Q: What does DFT (PBEsol) give for La2BiSb (P4/mmm, no. 123)?
A: The calculated band gap is 0.0 eV.

Q: What does r2SCAN meta-GGA give for FeNiZn2 (P4/mmm, no. 123)?
A: The net spin moment is 0.6 μB/atom.

Q: What does r2SCAN meta-GGA give for titanium diantimonide (Pnma, no. 62)?
A: The volume-normalised absorption cross-section of a small spherical particle in water over 400–700 nm is 7.6 μm²/μm³ and the volume-normalised absorption cross-section of a small spherical particle in water over 700–1350 nm is 2.9 μm²/μm³.

Task: estimate the r2SCAN+U+rVV10 result for RbMnICl2 (P21/m, no. 11).
Answer: magnitude of CQ(Mn) 42.5 MHz, highest ν_NQR(Mn) 11.7 MHz, EFG tensor eigenvalue Vzz for I 22.6 ×10²¹ V/m², ηQ(I) 0.39, magnitude of CQ(I) 377 MHz and highest ν_NQR(I) 110 MHz

Q: What does DFT (PBEsol) give for BeHg3S2Se2 (R3m)?
A: The V/N is 24 Å3/atom.

Task: estimate the r2SCAN+U+rVV10 result for RbCaMnBr5 (C2/c, no. 15).
Answer: E_hull 54 meV atom⁻¹ and mass density 3.45 g cm⁻³

Q: What does r2SCAN+rVV10 give for C8H11N4NaO8 (P-1, no. 2)?
A: The bulk modulus K is 24 GPa.

Q: What does DFT (PBEsol) give for LiSr2AuO4 (P4/mmm, no. 123) (+1% biaxial strain in the (001) plane)?
A: The conduction-band effective mass is 1.02 m_0.

Task: estimate the HSE06 + SOC result for electrons in ZnZrO3 (R-3c).
Answer: thermopower at 300 K for a doping level of 1e+18 cm⁻³ -400 uV/K, thermopower at 300 K for a doping level of 1e+19 cm⁻³ -210 uV/K and thermopower at 300 K for a doping level of 1e+20 cm⁻³ -68 uV/K

Q: What does HISS give for Hf4Zr2GaBi2 (Amm2, no. 38)?
A: The V/N is 22 Å3/atom.

Task: estimate the r2SCAN with HSE06 band edges result for Sb vacancy in beta-SbO2 (C2/c) (site 4e at 0 0.21 0.25).
Answer: number of unpaired electrons (q = -2) 1 and number of unpaired electrons (q = -3) 0.00

In experiments on LaPtGe (I41md), the bulk modulus is 144 GPa (tetragonal, non-centrosymmetric ordered alpha-ThSi2 type, 300 K, high-pressure synchrotron powder XRD).
Q: What does r2SCAN meta-GGA give for LaPtGe (I41md, no. 109)?
A: The G is 32.9 GPa, the elastic modulus is 89.7 GPa, the ν is 0.36, the mass density is 9.76 g cm⁻³, the modulus of hydrostatic compression is 107 GPa and the Ranganathan–Ostoja-Starzewski anisotropy index is 0.16.